Calculated properties

formula	symmetry	case	theory	remark	result	experiment
Ge<sub>2</sub>NbZr<sub>2</sub>	#127	-	r2SCAN	-	hull distance 17 meV/atom; cohesive energy 5.95 eV atom⁻¹; N(E<sub>F</sub>) 0.38 per eV per atom; Sommerfeld constant without mass enhancement 4.50 mJ/(mol K²); crystal density 7.55 g/cm³	-
La<sub>3</sub>O<sub>6</sub>Y	#206	-	r2SCAN	-	Cv (T = 50 K) 37 J/(mol K); Cv (T = 100 K) 102 J/(mol K); Cv (T = 200 K) 182 J/(mol K); Cv (T = 298 K) 213 J/(mol K); Cv (T = 600 K) 239 J/(mol K); Cv (T = 1000 K) 246 J/(mol K)	-
Nb<sub>2</sub>Si<sub>6</sub>W	#21	-	PBEsol+DMFT	-	Sommerfeld constant 6.966 mJ/(mol K²)	-
LaF3	P-3c1	-	r2SCAN	-	S<sub>vib</sub> at 50 K 9.2 J/(mol K); S<sub>vib</sub> at 100 K 31.2 J/(mol K); S<sub>vib</sub> at 200 K 75.2 J/(mol K); S<sub>vib</sub> at 298 K 108.4 J/(mol K); S<sub>vib</sub> at 600 K 174.0 J/(mol K); S<sub>vib</sub> at 1000 K 224.0 J/(mol K)	standard entropy 107 J/(mol K) (298.15 K, calorimetric value)
Rb<sub>3</sub>ScTe<sub>6</sub>Th<sub>2</sub>	#12	-	r²SCAN+rVV10	-	hull distance 32 meV/atom; cohesive energy 4.27 eV atom⁻¹; N(E<sub>F</sub>) 0.58 per eV per atom; Sommerfeld constant without mass enhancement 16.3 mJ/(mol K²); crystal density 5.81 g/cm³; ΔE<sub>f</sub> with SOC -1.397 eV atom⁻¹	-
AuAl with 6/12 substitution of Au atoms by Pd	-	-	r2SCAN	it fails the test of stability	reaction volume change ΔV/V<sub>0</sub> (elements → compound) 0.923 %; formation enthalpy -0.610 eV/atom; energy above competing phases 0.059 eV/atom	-
Ni<sub>9</sub>ScY<sub>2</sub>	#166	-	PBEsol+DMFT	-	Sommerfeld constant 44.53 mJ/(mol K²)	-
HfS<sub>4</sub>V	#82	-	PBEsol+DMFT	-	Sommerfeld constant 54.828 mJ/(mol K²)	-
CuGaTi<sub>4</sub>Zn<sub>6</sub>	#10	SL with (m, n) = (1, 1)	PBEsol+DMFT	-	Sommerfeld constant 74.11 mJ/(mol K²)	-
CoNiRu<sub>5</sub>	#160	-	PBEsol+DMFT	-	Sommerfeld constant 37.786 mJ/(mol K²)	-
Th3P4-type La<sub>3</sub>Se<sub>4</sub>	-	-	r²SCAN+rVV10	-	Cp at 300 K 178.5 J/(mol K); specific heat c at T = 300 K 0.243 J/(g K); electronic specific heat C<sub>el</sub> 3.5 J/(mol K)	-
PuS<sub>2</sub>	#129	-	r2SCAN	-	hull distance 66 meV/atom; cohesive energy 4.82 eV atom⁻¹; N(E<sub>F</sub>) 0.34 per eV per atom; Sommerfeld constant without mass enhancement 2.40 mJ/(mol K²); crystal density 8.28 g/cm³; ΔE<sub>f</sub> with SOC -1.750 eV atom⁻¹	PuS2 (phase not stated): density 7.97 g/cm³ (pycnometry)
V3MoB4	Pmm2	-	r2SCAN	-	hull distance 0.0 meV/atom; cohesive energy 6.38 eV atom⁻¹; N(E<sub>F</sub>) 0.38 per eV per atom; Sommerfeld constant without mass enhancement 7.12 mJ/(mol K²); crystal density 6.51 g/cm³	-
tetragonal CuZr<sub>2</sub>	-	-	r2SCAN	-	Cp at 300 K 74.1 J/(mol K); specific heat c at T = 300 K 0.301 J/(g K); electronic specific heat C<sub>el</sub> 1.2 J/(mol K)	-
ordered Mo<sub>0.5</sub>W<sub>0.5</sub>	#129	SL with (m, n) = (2, 2)	PBEsol+DMFT	doubtful: the result may have an error that comes from the set-up or the analysis	Sommerfeld constant 1.358 mJ/(mol K²)	-
MgZr6In	P4/mmm	-	r2SCAN	-	hull distance 24 meV/atom; cohesive energy 4.91 eV atom⁻¹; N(E<sub>F</sub>) 0.92 per eV per atom; Sommerfeld constant without mass enhancement 17.28 mJ/(mol K²); crystal density 6.37 g/cm³	-